DFT results

Compound & Space group & Case & lab value & Theory & Remark & Average volume per atom [A^3/atom] \\
\hline
ZnS (zinc sulfide) & P3m1, trigonal & under biaxial strain of -0.8% in the (11-20) plane & unstrained ZnS (4-layer polytype, P63mc): volume = 19.81 Å³/atom (diffraction) & PBEsol & - & 19.1 \\
Mo$_{3}$Ti & Immm, orthorhombic & - & - & r2SCAN & - & 15.5 \\
C$_{32}$H$_{36}$N$_{8}$O$_{2}$Tl$_{2}$ & P-1, triclinic & - & - & r2SCAN+rVV10 & - & 9.5 \\
Co$_{5}$Ir & P-62m, hexagonal & - & - & PBEsol & - & 11.0 \\
In$_{5}$Ni$_{2}$Ca$_{3}$ & P4/mbm, tetragonal & - & - & r2SCAN & - & 22.6 \\
Sc3Co2PdAg3Zn3 & Imm2 & - & - & PBEsol & - & 15.3 \\
Ta$_{12}$AlGd$_{3}$O$_{36}$ & Cm, monoclinic & - & - & r2SCAN & - & 12.5 \\
Al$_{3}$Si$_{9}$O$_{3}$N$_{13}$ & Pm, monoclinic & - & - & r2SCAN & - & 10.7 \\
In$_{5}$Ni$_{4}$Fe & P4/mmm, tetragonal & - & - & r2SCAN & - & 15.4 \\
TaGd$_{2}$O$_{5}$ & P2$_{1}$/c, monoclinic & - & - & r2SCAN & - & 12.5 \\
LiSi$_{3}$BO$_{8}$ & P-1, triclinic & - & - & r2SCAN & - & 10.5 \\
SnSi4Ge2C & Pm & +1% biaxial strain in the (001) plane & - & r2SCAN+SOC & - & 19.8 \\
AuNi$_{2}$Ta & I-4m2, tetragonal & - & - & r2SCAN & - & 13.7 \\
CuNa$_{2}$AsS$_{4}$ & I-42m, tetragonal & - & - & r2SCAN & - & 22.7 \\
Ta$_{4}$BaC$_{6}$ & P4/mmm, tetragonal & -1% [110] uniaxial strain & - & r2SCAN & - & 15.1 \\
Ga$_{2}$Se$_{5}$ & I4/m, tetragonal & - & - & r2SCAN+rVV10 & - & 24.4 \\
AuPt$_{5}$ & P4/mmm, tetragonal & under biaxial strain of +1.2% in the (001) plane & - & HSE12 & - & 15.6 \\
CeO6Se2 & P21/c, No. 14 & - & - & r2SCAN & - & 14.8 \\
C$_{6}$H$_{28}$N$_{6}$S$_{6}$Pb$_{2}$ & P-1, triclinic & - & - & r2SCAN & doubtful: the cell isn't fully relaxed & 11.4 \\
Rh$_{4}$NaAs$_{12}$ & Im-3, cubic & - & - & PBEsol & - & 18.1 \\
SiTe (silicon monotelluride) & Cmc2$_{1}$, orthorhombic & - & - & r2SCAN+D4 & - & 28.9 \\
BiAl7Ge8O28 & P1 & - & - & HSE06 & - & 11.7 \\
ZnNiIrSr & R3m, rhombohedral & - & - & PBEsol & - & 19.8 \\
Ca2Pb3SnTe6 & C2/m & - & - & r2SCAN+rVV10 & - & 33.2 \\